DFT results

1. YCo<sub>2</sub>B<sub>2</sub> (I4/mmm, #139): r²SCAN+rVV10 ΔE<sub>f</sub> -0.5 eV per atom
2. 3C-SiC, doped with 10^18.05 cm⁻³ Ga, grown at 1400 °C with anion share 1: r²SCAN log₁₀ of the hole density in cm⁻³ 17.80, acceptor ionization energy 0.123 eV
3. Pt<sub>2</sub>CuAl (I-4m2, #119): r2SCAN meta-GGA ΔE<sub>f</sub> -0.6 eV per atom
4. KNaTiO<sub>3</sub> (C2/c, #15): HSE06 hybrid DFT theoretical E<sub>g</sub> (direct) 5.52 eV, mass density 3.04 g/cm3, decomposition energy ΔE<sub>d</sub> (compound minus competing phases) -16 meV per atom
5. Zr4InC3 (R-3m): DFT (PBEsol) phonon contribution to the resistivity at T = 300 K along the best-conducting axis 16.81 μΩ cm, resistivity anisotropy ρ<sub>max</sub>/ρ<sub>min</sub> 1.86, electron-phonon resistivity at 77 K in the Ziman approximation 2.25 μΩ cm, phonon-limited TCR at 300 K 0.43 % per K, τ<sub>Drude</sub>(300 K) 24.1 fs, DFT-PBEsol intraband plasma frequency 3.19 eV
6. TlScO2 (R-3m): r2SCAN meta-GGA mass density 8.01 g/cm3, decomposition energy ΔE<sub>d</sub> (compound minus competing phases) 106 meV per atom, cohesive energy 5.50 eV per atom
7. LaScSb (I4/mmm, #139): DFT (PBEsol) (remark: the magnetic order is undecided) largest atom-resolved magnetic moment 0.25 Bohr magnetons, J<sub>s</sub> 0.06 T, magnitude of the spin polarization at the Fermi level 17 %, ferromagnetic stabilization energy relative to the lowest competing magnetic order 0.0 meV per magnetic atom
8. LuHTe (Pnma, #62): HSE06 hybrid DFT theoretical E<sub>g</sub> (direct) 2.44 eV
9. PbMgO3 (R-3): HSE06 hybrid DFT volume per atom 12 Å³/atom
10. RbMg<sub>2</sub>Zn<sub>2</sub>As<sub>3</sub> (R-3m, #166): r2SCAN meta-GGA magnetization M 0.0 Bohr magnetons per atom
11. Rb3AuSn4 (Pmmn): r2SCAN meta-GGA CBM effective mass 0.47 m0
12. α-Zr<sub>2</sub>N<sub>2</sub>S: DFT (PBE) G 78 GPa, E 201 GPa
13. AgP<sub>8</sub>I (P-1, #2): r²SCAN, averaged at 300 K average effective mass of holes 0.57 m0
14. Sn<sub>2</sub>GeCl<sub>6</sub> (P2<sub>1</sub>/c, #14): r²SCAN+rVV10 ΔE<sub>f</sub> -1.1 eV per atom
15. LiTiIr<sub>2</sub> (Cmcm, #63): r2SCAN meta-GGA ΔE<sub>f</sub> -0.7 eV per atom
16. KNiP (I4/mmm, #139): DFT (PBEsol) ΔE<sub>f</sub> -0.4 eV per atom
17. BaCoN (Pnma): r2SCAN meta-GGA mass density 5.73 g/cm3, decomposition energy ΔE<sub>d</sub> (compound minus competing phases) -70 meV per atom, cohesive energy 4.40 eV per atom, total DOS at the Fermi energy 0.04 per eV per atom
18. PbAl<sub>3</sub>Te<sub>4</sub> (R-3m, #166): r²SCAN+rVV10 mass density 5.02 g/cm3, cohesive energy 3.43 eV per atom
19. CdHgSSe (P3m1, #156): DFT (PBEsol) bulk modulus B<sub>0</sub> 55 GPa
20. La<sub>2</sub>Nb<sub>3</sub>Ge<sub>4</sub> (Pnma, #62), element: Ge: a learned potential, harmonic, on a structure that the potential relaxed and DFT didn't wavenumber of the lowest-lying q = 0 optical phonon computed with an ML potential (negative for an unstable mode) 72 cm-1, ML-potential frequency of the top Gamma-point phonon excluding the LO shift 259 cm-1, lowest phonon frequency at cell-doubling wavevectors from a machine-learning potential (negative if imaginary) 39 cm-1, largest imaginary phonon frequency from a machine-learning potential (given as negative, 0 if none) 0 cm-1, maximum phonon frequency (machine-learning potential) 260 cm-1, mean phonon frequency ⟨ω⟩ (MLIP) 167 cm-1
21. La3VC3 (Cmcm): r2SCAN meta-GGA magnetization M 0.0 Bohr magnetons per atom
22. CrI<sub>2</sub> (Pbcn, #60): r²SCAN+rVV10 volume per atom 31 Å³/atom; vs lab value: CrI2 (Cmc21): volume = 33.43 Å³/atom (diffraction)
23. Na<sub>2</sub>ZnSiO<sub>4</sub> (I-42m, #121): r2SCAN meta-GGA mass density 3.45 g/cm3, cohesive energy 4.72 eV per atom; vs lab value: Na2ZnSiO4 (Pc): density = 3.4 g/cm³ (single crystal)
24. half-Heusler MgAgSb: DFT (PBEsol) volume per atom 23 Å³/atom; vs lab value: MgAgSb (I-4c2): volume = 22.27 Å³/atom (diffraction)